tetragonal LaY₄Al (space group P4/mmm)
functional: DFT-r2SCAN
maximum ρλ over the transport axes: 68.1 ×10⁻¹⁶ Ω m²

GdIr (space group P63/mmc)
functional: PBEsol+U
net spin moment: 3.52 μB per atom

Ni2InAuSn2 (space group P-4m2), on the lattice of Cu2InAuSn2
functional: HISS
lowest optical phonon frequency at Γ (imaginary shown as negative): 57.01 cm⁻¹

L10 MnGa (space group P4/mmm), Al as a dilute alloying solute
functional: DFT-r2SCAN
remark: it replaces Ga; with a chemical potential of -0.36 eV for the replaced atom
dissolution energy from the elemental solute: -0.56 eV

tetragonal LaZnGa (space group P4/nmm)
functional: DFT-PBEsol
electron-phonon resistivity at 300 K: 46.8 uOhm cm

hexagonal NaU₃O₅S₃ (space group P6̄2m)
functional: DFT-r2SCAN
formation energy relative to the convex hull: 11 meV/atom
cohesive energy: 6.11 eV/atom
theoretical density: 7.18 g/cm³
formation energy with SOC: -2.763 eV/atom

monoclinic Tl₃HoSb₂Se₆ (space group C2/m)
functional: r2SCAN+rVV10
average partial charge on thallium by Bader partitioning: 0.55 e
average partial charge on holmium by Bader partitioning: 1.86 e
average partial charge on antimony by Bader partitioning: 1.05 e
average partial charge on selenium by Bader partitioning: -0.94 e

C40 NbGe₂(101̄0) on rhombohedral B(112̄0), lattice match 2
functional: r2SCAN+rVV10
remark: this method failed a lab check: work of separation
interfacial work of separation: 3.05 J/m²

YFeO3 (space group P63/mmc)
functional: DFT-HSE06
ε_∞: 4.43
index of refraction: 2.10
birefringence: 0.006
normal-incidence reflectance below the band gap: 0.127
α_e: 8.03 Å³ per formula unit
experiment: YFeO3 (Pnma): size of the birefringence = 0.034 (single crystal, n_a - n_b, light along c, wavelengths 1100-1800 nm; later compensator data somewhat smaller, polarization rotation spectrum)

tetragonal Zr₅RuAl₄ (space group P4/mmm)
functional: AM05
D(E) averaged from about 0.2 eV below to about 0.2 eV above E_F: 0.742 states/eV per atom

tetragonal ordered GaAs₀.₂₅P₀.₂₅Sb₀.₅ (space group I4̄)
functional: DFT-r2SCAN
V/N: 24.9 Å³/atom

In2TeSe4 (space group C2/m), (20-1) surface
functional: r2SCAN+rVV10
specific surface energy: 0.15 J/m²

monoclinic TaRh (space group P2₁/m)
functional: DFT-PBEsol
electron-phonon resistivity at 300 K: 20.2 uOhm cm

cubic TiV₃ (space group Fm3̄m)
functional: PET-MAD-S 1.6 (machine-learned potential)
remark: without LO-TO splitting
highest-frequency Γ mode without LO–TO splitting: 252 cm⁻¹

tetragonal Ba₂Cu₃ScO₆ (space group P4/mmm)
functional: DFT-r2SCAN
V/N: 14.2 Å³/atom

VRh6Ga (space group P4/mmm)
functional: DFT-r2SCAN
bare plasma frequency ω_pl: 4.76 eV
rms Fermi velocity ⟨v_F²⟩^(1/2): 3.98 ×10⁵ m/s
λ × ρ_0: 9.75 ×10⁻¹⁶ Ω m²
minimum plasma energy ħω_p: 3.90 eV
largest intraband plasma frequency: 5.13 eV
ρλ product along the best axis: 8.46 ×10⁻¹⁶ Ω m²

triclinic HgGaAlS₃Se (space group P1), Hᵢ⁰ defect, 35 atoms per supercell, pure elements as reference
functional: DFT-HSE06
remark: doubtful: it includes the strain energy of another functional's geometry
ΔE_f: 1.78 eV

WRh2 (space group Cmcm)
functional: DFT-PBEsol
formation energy from the elements: -0.27 eV/atom

monoclinic CsTlSe (space group C2/m)
functional: DFT-r2SCAN
lowest optical phonon frequency at Γ (imaginary shown as negative): 28.37 cm⁻¹
⟨ε_∞⟩: 5.000
mean long-wavelength refractive index: 2.236

tetragonal Ca₆MgIn (space group I4/mmm)
functional: DFT-r2SCAN
DOS at the Fermi level: 0.77 per eV per atom

tetragonal Co₃Ni₁₂Pt (space group P4/mmm)
functional: DFT-r2SCAN
maximum ρλ over the transport axes: 7.84 ×10⁻¹⁶ Ω m²
charge-current spin polarization P_j: 53 %

monoclinic K₂AlRhSeS₃ (space group Cm), superlattice, 2/2 stacking
functional: DFT-HSE06
theoretical E_g: 2.57 eV

orthorhombic S (space group Cmcm)
functional: vdW-DF
V/N: 27.2 Å³/atom
experiment: S (Fddd): volume = 25.76 Å³/atom (298 K, diffraction)

tetragonal AgCu₂PSe₄ (space group P4̄2m), with the lattice vectors of AgCu₂VSe₄
functional: PBEsol+SOC
D(E) averaged from about 0.2 eV below to about 0.2 eV above E_F: 0.823 states/eV per atom

orthorhombic CaAgAl (space group Imma)
functional: DFT-r2SCAN
incompressibility: 64 GPa

Li2In2SiSe6 (space group Cc), Li on In's site, site 4a at 0.34 0.07 0.01
functional: r2SCAN+rVV10 with HSE06 band edges
remark: further charges may be stable
(1−/2−) level relative to the valence band maximum: 1.14 eV
(1−/2−) level's depth below the conduction band minimum: 1.32 eV

La2MnIr2 (space group C2/m)
functional: DFT-r2SCAN
D(E) averaged from about 0.4 eV below to about 0.4 eV above E_F: 0.669 states/eV per atom
largest local spin magnetic moment μ_spin: 3.643 μ_B

tetragonal MgCrIr₂ (space group P4/mmm)
functional: DFT-r2SCAN
incompressibility: 193 GPa

Ni2IrZn4 (space group I4/mmm)
functional: DFT-r2SCAN
V_zz(Ni): -2.95 ×10²¹ V/m²
η_Q(Ni): 0.81
unsigned quadrupole coupling constant (QCC) of Ni: 11.6 MHz
highest Ni NQR frequency: 6.38 MHz
η_Q(Zn): 1

CuHfO3 (space group P21/c)
functional: r2SCAN+U
theoretical E_g: 1.52 eV

tetragonal LaCoNiAs₂ (space group P4/nmm)
functional: DFT-r2SCAN
electron-phonon coupling parameter λ_ep: 0.46
partial λ of the lowest three phonon branches relative to λ_tot: 41 %
superconducting transition temperature: 0.59 K
T_c (anisotropic): 1.0 K
McMillan T_c: 0.69 K
Allen-Dynes superconducting critical temperature: 0.70 K

orthorhombic NbI₄ (space group Cmc2₁), V_I defect, on the 8b lattice site at 0.24, 0.24, 0.84
functional: r2SCAN+rVV10 with HSE06 band edges
unpaired electron number in the q = +1 state: 0.00
unpaired electron number in the q = 0 state: 1